DFT results

Calculations on PbTh$_{2}$N$_{2}$ (#139) with r2SCAN meta-GGA yield an atomic volume of 24.1 A^3/atom.

With r2SCAN meta-GGA, we obtain for NiBiAs (Pmn21) an atomic volume of 19.9 A^3/atom.

Calculations on Mg3VO4 (P2/c) with r2SCAN+U yield an atomic volume of 9.5 A^3/atom.

With PET-MAD-S 1.6 (machine-learned potential), we obtain for CaGeTe$_{2}$ (#12) an atomic volume of 30.0 A^3/atom.

Calculations on WC-type NbN with r2SCAN+rVV10 yield an atomic volume of 10.8 A^3/atom. Measurements on it find a volume of 10.44 Å³/atom (diffraction).

With r2SCAN meta-GGA, we obtain for Ca$_{8}$TaNb$_{7}$O$_{24}$(O$_{2}$)$_{4}$ (#1) an atomic volume of 14.1 A^3/atom.

Calculations on CoAlGe (P4/nmm) with vdW-DF3-opt2 yield an atomic volume of 14.7 A^3/atom.

Calculations on Y$_{5}$Zr$_{3}$N$_{8}$ (#166) with r2SCAN meta-GGA yield an atomic volume of 13.5 A^3/atom.